Calculated properties

r2SCAN + SOC predicts that holes in rhombohedral Bi$_3$InTe$_6$ (space group R3m, No. 160) (remark: The undoped crystal's own electrons and holes change the coefficient by 10 μV/K or more up to 10¹⁹ per cm³ at 300 K, up to 10²⁰ at 600 K and up to 10²⁰ at 900 K, and the second set's often at heavier doping and lower temperature too. Those values, of which some even have their sign reversed, hang on the gap, and on giving electrons and holes the same relaxation time. r2SCAN usually makes a gap too narrow. HSE06 gives these bands a gap of 0.03 eV) has a thermopower S with 1e+18 carriers/cm³ at 600 K of -60 uV/K and a thermopower S with 1e+20 carriers/cm³ at 600 K of 129 uV/K.
DFT-r2SCAN gives delafossite LaCuO2 (space group R-3m) an average on-site harmonic force constant for lanthanum of 176 N/m, an average on-site harmonic force constant for copper of 193 N/m and an average on-site harmonic force constant for oxygen of 170 N/m.
DFT-r2SCAN gives tetragonal NbNi$_{15}$Ge$_4$ (space group P4/mmm, No. 123) a ΔH$_f$ of -0.25 eV per atom.
SOGGA11-X predicts that Cd3ZnO4 (space group Pm) (+3.6% shear strain between [001] and [010]) has a computed electronic band gap of 3.18 eV. In experiments on unstrained Cd3ZnO4 (alloy, Fm-3m), the optical gap is 2.8 eV.
r2SCAN+rVV10 gives cubic KZnF$_3$(110)/monoclinic ScAl$_3$N$_4$(010) [wurtzite (11-20)] a separation work of 1.78 J/m^2, a minimum distance across the interface d$_{min}$ of 1.78 Å and a dipole-induced potential shift at the interface of 0.869 eV.
MS-B86bl gives Cd3HgS3Se (space group R3m) a ΔH$_f$ of -0.45 eV per atom.
DFT-HSE06 gives the (100) monoclinic Sr$_2$PdIrO$_6$ surface (space group C2/m, No. 12) (terminated by Sr over O, from the bulk band edges) an E$_{vac}$ − E$_{CBM}$ of 1.86 eV.
DFT-r2SCAN predicts that monoclinic Co$_2$Mn$_3$S$_8$ (space group C2/m, No. 12) has an energy above hull (E$_{hull}$) of 56 meV per atom, an atomisation energy per atom of 3.97 eV per atom and a density of 3.90 g cm⁻³.